Formula  Space group  Case  Functional  Atomic volume [Å³/atom]  observed
fcc Ir  Fm-3m  -1.5% biaxial strain in the (001) plane  DFT (r2SCAN)  13.9  unstrained Ir (Fm-3m): volume 14.15 Å³/atom (diffraction)
GePtSn2Th2  Imm2, #44  without spin polarization  r2SCAN+rVV10  25.0  -
Hf3Li2O7  P2_1/m, #11  -  hybrid DFT (HSE06)  13.0  -
Al2BeMnO6  Pmn2_1, #31  -  r2SCAN+U  8.6  -
2H-S2Sn  P-3m1, #164  -  DFT (LDA)  21.4  -
F3LiPd  R-3, #148  -  r2SCAN+rVV10  11.5  -
GePdSi  I-4m2, #119  -  DFT (PBE)  17.8  -
rhombohedral AlF3  -  ε_biax = -3% in the (0001) plane  DFT (PBEsol)  10.5  unstrained AlF3 (R-3c): volume 10.92 Å³/atom (diffraction)
CrB-type CaSi  -  -  PBE+D3  23.1  volume 24.22 Å³/atom (diffraction)
BaLiSb  P-62m, #189  -  DFT (r2SCAN)  32.5  BaLiSb (P63/mmc): volume 31.22 Å³/atom (293 K, diffraction)
B3K2NaO6  C2/c, #15  -  DFT (r2SCAN)  13.0  -
AlB3N4  P-43m, #215  -  DFT (PBE)  7.1  -
Ho2O7Ti2  Fd-3m, #227  -  DFT (r2SCAN)  11.5  -
Cs2YbMgF6  Fm-3m  -  DFT (PBE)  17.5  -
LaPPd  P6_3/mmc, #194  -  DFT (r2SCAN)  21.1  -
ordered Si0.5Ge0.5  P-6m2, #187  ε_biax = -3.6% in the (10-10) plane  GFN1-xTB (tight binding)  22.2  -